crystal	symmetry	system	experiment	theory	result
B1 lead monoselenide	-	-	shear modulus = 25.3 GPa (rock salt, ultrasonic sound velocity), Young's modulus = 65.2 GPa (300 K, from measured sound speeds, ultrasonic pulse-echo), C11 = 123.7 GPa (rock salt, 298 K), C12 = 19.3 GPa (300 K), C44 = 15.53 GPa (cubic, single crystal, 298 K)	PBEsol	G_VRH 30.47 GPa; Young's modulus E in the Hill approximation 76.95 GPa; second-order elastic constant C11 139.1 GPa; second-order elastic constant C12 11.55 GPa; second-order elastic constant C44 17.65 GPa
Re3S4Cl	P-1, no. 2	2D form, number of layers: 1	-	PBE+D3(BJ)	cleavage energy Ecl 0.39 J/m2
EuRuSi	P4/nmm, no. 129	-	-	r2SCAN	density 7.48 g cm⁻³; energy relative to competing phases -48 meV per atom; atomisation energy per atom 5.11 eV atom⁻¹; density of states at the Fermi level 0.68 per eV per atom
LaMgZn2	Cmcm	-	-	r2SCAN	largest site-resolved magnetic moment 0.13 μ_B; μ0M 0.06 T; magnitude of the spin polarization at the Fermi level 11 %
B2AsSb	P-4m2, no. 115	(001) biaxial strain, ε = +2.4%	-	PBEsol	lowest optical phonon frequency at Γ (imaginary shown as negative) 154.3 cm⁻¹
Na2Eu2Ti3O10	I4/mmm, no. 139	-	-	r2SCAN	theoretical E_gap 0.00 eV
Mn2Pd4As	I4/mmm, no. 139	-	-	r2SCAN	ΔHf -0.44 eV atom⁻¹
beta-elemental tin	I4_1/amd, no. 141	(001) biaxial strain, ε = +4.5%	unstrained Sn (I41/amd): band gap = 0 eV (a metal, no gap)	r2SCAN	theoretical E_gap 0.00 eV
α-manganous sulfide	Fm-3m, no. 225	-	-	HSE06	theoretical E_gap 2.94 eV
TiTaH3	P4/nmm, no. 129	element: H	-	PET-OMat, harmonic (on a structure that the potential relaxed and DFT didn't)	lowest Γ-point optical phonon frequency from a machine-learned potential (negative if imaginary) 110 cm⁻¹; MLIP highest zone-center phonon frequency without the non-analytical correction 1344 cm⁻¹; lowest vibrational wavenumber among modes that double the unit cell (machine-learned force field, negative when imaginary) 29 cm⁻¹; frequency of the most unstable phonon mode with a machine-learned interatomic potential (negative, or 0 if all modes are stable) 0 cm⁻¹; highest phonon frequency from a machine-learned interatomic potential 1344 cm⁻¹; average vibrational frequency calculated with a machine-learned force field 791 cm⁻¹
stephanite (Ag5SbS4)	-	-	-	an optimally tuned hybrid (PBE-based, with a spin-orbit correction)	theoretical band gap indirectness (E_dir − Eg) from the optimally tuned hybrid 0.00 eV
LaCrO3	Pnma	-	optical gap = 3.4 eV (orthorhombic, optical measurement)	HSE06	HSE06 band gap 4.40 eV
KNaNb2O6	R3	start: r²SCAN	-	GW (G₀W₀@r²SCAN)	theoretical E_gap 4.07 eV
Na2Ba(O2)2	I-42d, no. 122	-	-	r2SCAN	density 3.57 g cm⁻³; atomisation energy per atom 3.71 eV atom⁻¹
ordered Ga0.5Al0.5P	P-4m2, no. 115	-	-	PBE	harmonic mean of the directional hole effective masses 0.270 m_e
B2 rubidium chloride	-	-	RbCl (Fm-3m): refractive index = 1.53 (at 351 nm); RbCl (NaCl structure, Fm-3m): electronic permittivity = 2.19 (square of refractive index)	PBE	average high-frequency dielectric constant 2.586; mean long-wavelength refractive index 1.608; double refraction (ne − no) 0.000